Laboratory data

Q: What volume of the unit cell has been measured for Hg2Mg2F6O (pyrochlore, Fd-3m, 88 atoms per cell)?
A: 1085 Å³.

Task: give the experimental result for CrH12C6N3O12 (R3, hexagonal axes, 102 atoms per cell, 293 K, diffraction).
Answer: volume of the unit cell 1175 Å³

Task: give the experimental result for CaMg(CO3)2 (dolomite, R-3, hexagonal axes, Z = 3, natural crystal, Mg site 1% Ca).
Answer: volume of the unit cell 320.2 Å³

Task: give the experimental result for MnSe2O5 (Pbcn, 32 atoms per cell, diffraction).
Answer: volume of the unit cell 454.6 Å³

Q: What volume of the unit cell has been measured for Ce2CuGe6 (Amm2, 18 atoms per cell, diffraction)?
A: 370.1 Å³.

Task: give the experimental result for NiGa (B2, Pm-3m, Z = 1).
Answer: volume of the unit cell 23.64 Å³

Q: What volume of the unit cell has been measured for Ca6Si2H6O13 (P3, 54 atoms per cell, diffraction)?
A: 654 Å³.

Q: What volume of the unit cell has been measured for Zn3BPO7 (Cm, 48 atoms per cell, diffraction)?
A: 523.2 Å³.